Calculated properties

[GGA-PBEsol] La3Y3Zn3Mg2Al (Imm2): lowest optical phonon at the zone centre (negative if imaginary) = 42.86 cm⁻¹
[r²SCAN] ScTiCuZn (F-43m, #216): electrons per atom (filled shells, Zn 3d) = 9.9, band centre from the Fermi level (filled shells, Zn 3d) = -7.33 eV
[r²SCAN] Rb2Cu3InF12 (C2/m): states at the Fermi level = 0.070 per eV per atom
[r²SCAN] hexagonal YbCu5 (P6/mmm): unscreened plasma energy of free electrons = 5.60 eV, least unscreened plasma energy over polarisations = 4.71 eV, lowest plasmon = 7.76 eV, plasmonic quality −ε1/ε2 at 633 nm = 1.1, sunlight absorbed by an opaque piece = 26 %, daylight through a 10 nm film = 38 %
[r²SCAN] Ti3Te4 (C2/m, #12), Te 3d level, reference: NiTe2, in space group 164: binding energy from the Fermi level = 572.57 eV, binding energy shift = -0.05 eV, initial state part of the shift = -0.60 eV, screening part of the shift = 0.56 eV
[r²SCAN] DyHg2 (P6/mmm, #191) (remark: 4f levels left out): states at Fermi level with spin-orbit coupling = 0.51 per eV per atom
[r²SCAN] SrAl2GeO6 (C2/c), at 300 K: median free path (heat carriers) = 7.9 nm, median speed (heat carriers) = 2.7 km/s, median lifetime (heat carriers) = 3.6 ps
[GGA-PBEsol] NaO2Cl (C2/c, #15): volume = 15 Å³/atom
[r²SCAN] double perovskite Ba2DyNbO6: highest NQR line (O) = 0.236 MHz
[r²SCAN] CrFeRh2 (Pmmm): bulk modulus = 204 GPa
[r²SCAN] ScAu4 (I4/m, #87) (remark: metallic, and in good metals electrons carry most of the heat): electronic thermal conductivity by Wiedemann Franz at 300 K = 66 W/(m K), bulk over shear modulus = 3.30, longitudinal sound speed = 3.60 km/s, transverse sound speed = 1.67 km/s, mean sound speed = 1.88 km/s, Debye temperature = 215 K, minimum lattice thermal conductivity = 0.57 W/(m K)
[r²SCAN] YPt4Ag (F-43m): elastic constant (C11) = 267 GPa, elastic constant (C12) = 144 GPa, elastic constant (C44) = 91.7 GPa
[r²SCAN] Ba2AuGe3 (P-6m2, #187): colour CIELAB (L*) = 74, colour CIELAB (a*) = 8, colour CIELAB (b*) = 12, colour CIELAB (C*) = 14
[AM05] MoPd3 (R-3m, #166): volume = 15 Å³/atom
[r2SCAN+rVV10] KMnPaSe4 (P2_1/m, #11): electrons per atom (filled shells, K 3p) = 6.0, band centre from the valence band top (filled shells, K 3p) = -14.13 eV, electrons per atom (filled shells, Mn 3d) = 5.3, band centre from the valence band top (filled shells, Mn 3d) = -3.09 eV, electrons per atom (filled shells, Pa 6d) = 2.7, electrons per atom (filled shells, Pa 5f) = 1.7
[HSEsol] SrBiO2Cl (P2_1/m, #11): theoretical smallest direct gap = 5.005 eV, hole mass (harmonic mean over directions) = 1.494 m_e [measured: SrBiO2Cl (Cmcm): band gap = 3.5 eV (powder)]
[r²SCAN] Ti2Sn3O10 (Cmm2), at 600 K: cubic forces at classical thermal displacements percent of harmonic = 20, four phonon percent of heat carrying phonons scattering = 23, tunnelling percent of conductivity = 38
[r²SCAN] Sr2PdHfO6 (P2_1/c, #14): elastic constant (C44) = 75.0 GPa, elastic constant (C55) = 77.0 GPa, elastic constant (C66) = 101 GPa, elastic constant (C15) = -5.5 GPa, elastic constant (C25) = -3.4 GPa, elastic constant (C35) = 8.7 GPa
[r²SCAN] TiNb6Mo (Cmmm, #65): electrons per atom (filled shells, Ti 3d) = 2.7, band centre from the Fermi level (filled shells, Ti 3d) = -1.30 eV, electrons per atom (filled shells, Nb 4d) = 4.3, band centre from the Fermi level (filled shells, Nb 4d) = -1.74 eV, electrons per atom (filled shells, Mo 4d) = 5.3, band centre from the Fermi level (filled shells, Mo 4d) = -1.88 eV
[HSE06] Bi3FeO6 (Cmc2_1, #36), (1 0 0) surface, top layer Bi, then O, from the bulk band edges: surface electron affinity = 2.6 eV
[r2SCAN+rVV10 with HSE06 band edges] BaTe2 (I4/mcm, #140), Br_{Te}, under the most favorable growth conditions for the defect: formation energy with Fermi level at valence band top (charge +1) = 1.24 eV, formation energy with Fermi level at valence band top (charge 0) = 1.25 eV, formation energy with Fermi level at valence band top (charge -1) = 1.52 eV
[r2SCAN with HSE06 band edges] rhombohedral YOF, V_{Y}, under the most favorable growth conditions for the defect: formation energy with Fermi level in mid gap = 2.01 eV
[r2SCAN+rVV10] TiTaTe4 (P-3m1, #164): interband ε2 (3 eV) = 8.6, interband ε2 (5 eV) = 7.9
[r2SCAN+rVV10] MnTiSe3 (P2_1/m, #11): electron effective mass = 1.30 m_e